| formula | symmetry | case | experimental value | theory | remark | atomic volume [Å³ per atom] |
|---|---|---|---|---|---|---|
| Cu2MgTe2 | P-3m1 | - | - | r²SCAN | - | 21.8 |
| YLuGa2Te6 | Cm | - | - | PET-MAD-S 1.6+D3(BJ) (machine-learned potential) | - | 33.2 |
| Al7P2As3Sb2 | R3m | - | - | PET-MAD-S 1.6 (machine-learned potential) | - | 24.0 |
| Fe3NiAl4 | Pmma | - | - | r²SCAN | - | 12.2 |
| strontium aluminum niobate | I4/m | - | - | r²SCAN | doubtful | 11.8 |
| pyrochlore scandium disilicate | Fd-3m | - | Sc2Si2O7 (C2/m): volume = 11.47 Å³/atom (diffraction) | r²SCAN | - | 9.1 |
| Ti4MoPd | P4/mmm | - | - | r²SCAN | - | 16.0 |
| Ca2Sc3Se6 | C2/m | - | - | r2SCAN+D3(BJ)-ATM | - | 24.0 |
| calcium magnesium silicide | Pnma | - | volume = 22.68 Å³/atom (100 K, diffraction) | AM05 | - | 22.3 |
| BaAl2HfO6 | R32 | - | - | HSE06 | - | 10.7 |
| HfNbCuSi2 | C2/m | - | - | r²SCAN | - | 15.1 |
| hcp Hf | P63/mmc | - | volume = 22.38 Å³/atom (diffraction) | r²SCAN | - | 22.4 |
| Zr5Sb3S | P6_3/mcm | - | - | r²SCAN | - | 21.0 |
| Pb2SnSTeSe | Imm2 | - | - | PBEsol | doubtful: it relaxed to a cell whose proportions differ from the given one's by over 8% | 28.5 |
| MgTiCuZn | F-43m | +2% equibiaxial strain in (110) | - | r²SCAN | - | 15.5 |
| Li4Ti5O12 | C2/c | - | - | r2SCAN+U | - | 10.4 |
| silicon dioxide | I-42d | - | SiO2 (P3121): volume = 12.56 Å³/atom (diffraction) | r²SCAN | - | 14.9 |
| AlHF2 | C2/c | - | - | r²SCAN | - | 10.2 |
| VW4O12 | Fmm2 | - | - | r2SCAN+U | - | 12.3 |
| YTaGe | P4/nmm | - | - | GAM | - | 21.1 |
| laitakarite (Bi4Se3) | - | -1.5% axial strain in the [1-100] direction | unstrained Bi4Se3 (R-3m): volume = 30.08 Å³/atom (diffraction) | SCAN+rVV10 | - | 30.0 |
| AlPO4 | Cmcm | - | AlPO4 (P3221): volume = 12.88 Å³/atom (298 K, diffraction) | r²SCAN | - | 9.6 |
| InTiSe2 | P-6m2 | - | - | r²SCAN | - | 22.6 |
| FrKNaBi | P-3m1 | - | - | r2SCAN+rVV10 | - | 44.0 |